zinc-blende CdS (space group F-43m) by SCAN → volume 25.2 Å³ per atom [experiment: volume 24.81 Å³/atom (diffraction)]
TlCuTiTe₃ (space group P2₁/m) by r2SCAN → E_form -0.56 eV atom⁻¹
TiCu2Al (space group Fm-3m) by LDA → volume 12.8 Å³ per atom [experiment: volume 13.66 Å³/atom (diffraction)]
SrMgGa3 (space group I-4m2) by r2SCAN → volume 22.0 Å³ per atom
Fe₉S₈ (space group Fm-3m), double counting: fixed, kelvin: 600 by PBEsol+DMFT at 600 K with a fixed double counting, paramagnetic → band gap of the paramagnetic state from DMFT 0.0 eV, DMFT long-time local moment along one axis in the paramagnetic state, maximum over sites 2.6 μ_B, largest unscreened (instantaneous) local moment along one axis within DMFT 2.82 μ_B
PbV₆S₈ (space group P1) by r2SCAN → maximum on-site magnetic moment 1.85 μ_B, magnetization 0.00 T, absolute spin polarisation at the Fermi level 0.0 %, energy gain of the FM state over the most stable alternative spin configuration -279 meV per magnetic atom
NiHPO4·4H2O (space group P1) by r2SCAN+U+rVV10 → calculated band gap E_g 4.46 eV
KClF2 (space group I4/mcm) by diffusion Monte Carlo on cohesion (with LDA's fixed nodes) → E_coh (DMC) 2.57 eV atom⁻¹